Calculated properties

Mg2AsN3 in Cmc21, vacancy on the nitrogen sublattice, 8b (0.15, 0.19, 0.41) | r²SCAN with HSE06 band edges (remark: further charges may be stable) | number of unpaired spins in charge state +2 1 | number of unpaired spins in charge state +1 0.00 | number of unpaired spins in charge state 0 1
PdNa2Se2 in Cmc21, n-type carriers | r²SCAN with spin–orbit coupling (remark: The undoped crystal's own electrons and holes change the coefficient by 10 μV/K or more up to 10¹⁹ per cm³ at 900 K, and the second set's often at heavier doping and lower temperature too. Those values hang on the gap, and on giving electrons and holes the same relaxation time. r2SCAN usually makes a gap too narrow. HSE06 gives these bands a gap of 1.54 eV) | S (900 K, doping 1e+18 cm⁻³) -454 uV/K | S (900 K, doping 1e+19 cm⁻³) -502 uV/K | S (900 K, doping 1e+20 cm⁻³) -315 uV/K | S (900 K, doping 1e+21 cm⁻³) -138 uV/K
ScAl3 in P63/mmc | DFT (r2SCAN) | ρ(300 K) 11 μΩ cm
spinel MgSc2S4(100)/orthorhombic Ca2Ge(001) stack, lattice match 2 | r²SCAN+rVV10 | interfacial work of separation 1.81 J/m2 | shortest distance across the interface 2.61 Å | interfacial dipole 2.18 eV
Cr2V in I4/mmm | DFT (r2SCAN) | unscreened Drude ħω_p 5.18 eV | minimum unscreened plasma energy over polarizations 4.43 eV | ħω of the lowest plasmon 10.22 eV | fraction of incident sunlight absorbed by an opaque specimen 44 % | light transmittance τv of a 10 nm layer 13 % | bandwidth of hyperbolic dispersion 0.00 eV
InRh3Nb2 in P4/mmm | DFT (r2SCAN) | average volume of niobium atoms by Bader partitioning 13.5 Å³ | average volume of rhodium atoms by Bader partitioning 17.8 Å³ | average volume of indium atoms by Bader partitioning 15.1 Å³
6H-SiC in P63mc, tellurium at the silicon position (site 1 of 3), substituted fraction x = 1/24 | DFT (r2SCAN) (remark: doubtful) | net magnetic moment of the simulation cell (spin only) 0.375 μ_B | largest atomic spin magnetic moment 0.039 μ_B
Cu2Fe5P6O24 in P-1 | r²SCAN+U | atomic volume 11 Å^3/atom; vs lab value: volume = 10.98 Å³/atom (diffraction)